Calculated properties

C13H9CoNO5 (space group C2/c)
functional: r2SCAN+rVV10
remark: without LO-TO splitting
ω<sub>max</sub>(Γ): 3268 cm⁻¹

ordered In<sub>0.25</sub>Ga<sub>0.75</sub>P<sub>0.75</sub>Sb<sub>0.25</sub> (space group No. 160), +1% biaxial strain in (0001), no Poisson relaxation
functional: DFT (PBEsol)
remark: without LO-TO splitting
ω<sub>max</sub>(Γ): 352 cm⁻¹

Hf4GaGeC2 (space group P-6m2)
functional: DFT (PBEsol)
remark: without LO-TO splitting
ω<sub>max</sub>(Γ): 606 cm⁻¹

lithium cyanamide (Li<sub>2</sub>CN<sub>2</sub>) (space group No. 139)
functional: r2SCAN meta-GGA
remark: without LO-TO splitting
ω<sub>max</sub>(Γ): 2058 cm⁻¹
lab value: highest zone-centre phonon 2035 cm⁻¹ (powder, diffuse-reflectance FTIR)